BaHg intermetallic [R$\bar{3}$m, #166] | PBEsol | density of states within about 0.4 eV of the Fermi level: 0.750 states/eV per atom | shear modulus (Hill average): 16.05 GPa | Young's modulus (Hill average): 40.65 GPa | highest zone-centre vibration of the computed cell: 80.85 cm⁻¹ | Poisson's ratio (Hill average): 0.267 | longitudinal speed of sound in a polycrystal: 2.478 km/s
RbNb$_2$WRe$_3$Te$_6$ [Pm, #6] | HSE06 | theoretical least direct gap: 1.19 eV
rubidium sodium indium fluoride (Rb$_2$NaInF$_6$) [Fm$\bar{3}$m, #225] | WC | theoretical smallest direct gap: 5.523 eV
Ti [Fm-3m], at 8 GPa | MEAM (force field) | volume: 16.5 Å³/atom; vs measured: Ti (P63/mmc) at ambient pressure: volume = 17.66 Å³/atom (diffraction)